Sc₄SiSe₂ (Cmcm, #63) was studied in DFT-r2SCAN, where its compression modulus equals 83 GPa. Ta2NbP (Cmcm) was studied in DFT-r2SCAN, where its compression modulus equals 220 GPa. InGa₄AsSb₄ (R3m, #160) was studied in PET-OMat-S (machine-learned potential), where its compression modulus equals 44 GPa. Within DFT-r2SCAN, Rb2ScF5 (C2/m) is found to have a compression modulus of 34 GPa. CH₄O₇P₂Pu (P1̄, #2) was studied in r²SCAN+rVV10, where its compression modulus equals 59 GPa. Within DFT-r2SCAN, Ti₄IrPd₃ (P4/mmm, #123) is found to have a compression modulus of 180 GPa. SrPt₃P (P4mm, #99) was studied in PET-MAD-S 1.6 (machine-learned potential), where its compression modulus equals 135 GPa. Within MACE-MPA-0 (machine-learned potential), Ba₂PtCoSb₂ (P6̄m2, #187) is found to have a compression modulus of 48 GPa. Within DFT-r2SCAN, GdRu₄Sn₆ (I4̄2m, #121) is found to have a compression modulus of 130 GPa. Sr₂Pb₂CuFeO₆ (Pmc2₁, #26) was studied in r²SCAN+U, where its compression modulus equals 77 GPa. La₄SiTe₃ (I4/mmm, #139) was studied in r²SCAN+rVV10, where its compression modulus equals 60 GPa. Within DFT-r2SCAN, Sr₂Pd₃Zn₆ (P6̄2m, #189) is found to have a compression modulus of 62 GPa. Li3GaF6 (Pna21) was studied in DFT-r2SCAN, where its compression modulus equals 64 GPa. Within DFT-r2SCAN, Sc8RuIr2 (C2/m) is found to have a compression modulus of 94 GPa. rock-salt NaBr (Fm-3m) was studied in r²SCANh, where its compression modulus equals 22 GPa. In the lab, it shows a bulk modulus of 20.5 GPa. Within PET-OMAD-S (machine-learned potential), ZrGaAl₂ (I4/mmm, #139) is found to have a compression modulus of 100 GPa. Ag₂Ga₂SeS₃ (C2, #5) was studied in DFT-r2SCAN, where its compression modulus equals 65 GPa. Hf2RuZn (P4/mmm) was studied in DFT-r2SCAN, where its compression modulus equals 160 GPa. CoAlCr₂N₄ (R3̄m, #166) was studied in DFT-r2SCAN, where its compression modulus equals 286 GPa. Cs2Ta3Br9 (C2/m) was studied in DFT-r2SCAN, where its compression modulus equals 8 GPa. Zr₃TaSe₈ (R3̄m, #166) was studied in r²SCAN+rVV10, where its compression modulus equals 37 GPa. LaAg3P2S8 (C2/c) was studied in DFT-r2SCAN, where its compression modulus equals 38 GPa. Within DFT (LDA), Sr₂SiO₄ (I4/mmm, #139) is found to have a compression modulus of 154 GPa. Within DFT-r2SCAN, Sr2Rh4ZnGe3 (P-4m2) is found to have a compression modulus of 117 GPa. Within MACE-MPA-0 (machine-learned potential), MnCoPd₂Cu₈ (I4mm, #107) is found to have a compression modulus of 134 GPa. Within DFT-r2SCAN, Ni₂₁InB₂₀ (Pm3̄m, #221) is found to have a compression modulus of 229 GPa. Within DFT-r2SCAN, MoIrB (Pnma) is found to have a compression modulus of 326 GPa. Am (Fm3̄m, #225) was studied in DFT-r2SCAN, where its compression modulus equals 24 GPa. In experiments on Am (P63/mmc), the bulk modulus is 30 GPa. Zn₂SnSe₄ (I4̄2m, #121) was studied in r²SCAN+rVV10, where its compression modulus equals 40 GPa. TaVCr (Imma, #74) was studied in DFT-r2SCAN, where its compression modulus equals 235 GPa. Within DFT-r2SCAN, CrFeAlB2 (Amm2) is found to have a compression modulus of 219 GPa. ZnNi2AsO6 (P1) was studied in r²SCAN+U, where its compression modulus equals 189 GPa.